- rhombohedral Sn<sub>2</sub>Mo<sub>3</sub>V<sub>3</sub> (#155), constrained to the V<sub>3</sub>Mo<sub>3</sub>Ge<sub>2</sub> lattice: DFT-r2SCAN phonon contribution to the basal-plane electrical resistivity at 300 K 37.29 uOhm cm, phonon-limited resistivity along the c axis at 300 K 34.91 uOhm cm, EPC constant λ 0.318, electron mean free path (EMFP) at 300 K 5.484 nm
- hexagonal Ga<sub>2</sub>Ir<sub>3</sub>La (#191): DFT-r2SCAN (remark: metallic, and in good metals electrons carry most of the heat) B/G ratio 2.01, longitudinal speed of sound 4.77 km s⁻¹, transverse speed of sound 2.61 km s⁻¹, Debye velocity 2.91 km s⁻¹, Debye temp. 332 K, minimum phonon thermal conductivity 0.82 W/m-K; vs expt.: Debye temperature 331 K (hexagonal CeCo3B2-type, ceramic, calorimetric, relaxation heat capacity)
- rhombohedral WMg<sub>3</sub>O<sub>6</sub> (#148), Va<sub>O</sub> defect, 18f site at (0.02, 0.2, 0.4), most favorable growth conditions for the defect: r²SCAN with HSE06 band edges (remark: further charges may be stable) E<sub>f</sub>(q = +2, E<sub>F</sub> = E<sub>VBM</sub>) -5.23 eV, E<sub>f</sub>(q = +1, E<sub>F</sub> = E<sub>VBM</sub>) -1.44 eV, E<sub>f</sub>(q = 0, E<sub>F</sub> = E<sub>VBM</sub>) 2.71 eV
- Zr2TiSnO8 (P2): DFT-r2SCAN 46 component of the elastic stiffness tensor in Voigt notation -2.8 GPa
- Au2Al (Fm-3m): HSE12s calculated band-gap energy 0.00 eV; vs expt.: Au2Al (phase not stated): band gap 0 eV (metallic, no gap)
- beta-gallia (#12), Cl<sub>O</sub>-H<sub>i</sub> complex: PBE0 (0/2+) defect level above the top of the valence band 4.52 eV
- CoSnO3 (R3c): r²SCAN+U shifted to the HSE06 gap calculated absorption edge offset above E<sub>g</sub> 0.85 eV, direct optical absorption onset E<sub>onset</sub> at 10 μm⁻¹ 4.35 eV, direct optical absorption coefficient α at λ = 589 nm 0.00 per μm, ideal solar cell efficiency η (thickness L = 0.5 μm, direct absorption) 4.1 %
- tetragonal Zn<sub>4</sub>CsP<sub>3</sub> (#123), +1.2% uniaxial strain parallel to [001]: DFT-PBEsol (remark: without LO-TO splitting) top zone-centre optical mode 316 cm⁻¹
- trigonal ZnGe<sub>2</sub>P<sub>2</sub> (#164): r²SCAN+rVV10 ρ 5.02 g/cc, formation energy ΔE<sub>cp</sub> relative to the most competing phases 303 meV/atom, cohesion energy 3.30 eV atom⁻¹, density of states at the Fermi energy 0.18 per eV per atom
- Ba2TiSnO6 (Fm-3m), La on Ba's site: r²SCAN with HSE06 band edges (remark: further charges may be stable) zero-phonon line energy E<sub>ZPL</sub> for capture of a hole by the defect with charge 0 3.74 eV, Franck–Condon relaxation energy on hole trapping by the 0 charge state 0.82 eV, mean phonon energy E<sub>ph</sub> for capture of a hole by the 0 charge state 79 meV, lower-bound Huang-Rhys factor for capture of a hole by the defect with charge 0 10.3, classical hole capture barrier (q = 0) 2.60 eV, PL peak position for radiative hole capture by the 0 charge state 2.92 eV
- orthorhombic Ga<sub>2</sub>GeO<sub>5</sub> (#63): DFT-r2SCAN ΔE<sub>hull</sub> 56 meV/atom, cohesion energy 4.90 eV atom⁻¹, ρ 5.67 g/cc; vs expt.: Ga2GeO5 (Pnnm): density 4.98 g/cm³
- trigonal CuAsS (#164), -2.4% (10-10) biaxial strain, out-of-plane dimension fixed: MACE-MPA-0 (machine-learned potential) energy relative to the unstrained structure 11.57 meV/atom, average in-plane normal stress (+ tensile, − compressive) -4.106 GPa